Calculated properties

Crystal, Symmetry, Theory, Result, measured
orthorhombic Na2TeO4, Pbam, DFT (PBEsol), volume 12.6 Å³ per atom, Na2TeO4 (Pbcn): volume 13.22 Å³/atom (diffraction)
hexagonal Sc2Fe3Co, P63/mmc, DFT (PBE), magnetic moment 0.96 μB per atom, -